The electron affinity of Zn is not positive, as its atom forms no stable anion. Ne has no positive electron affinity: its atomic anion is unbound.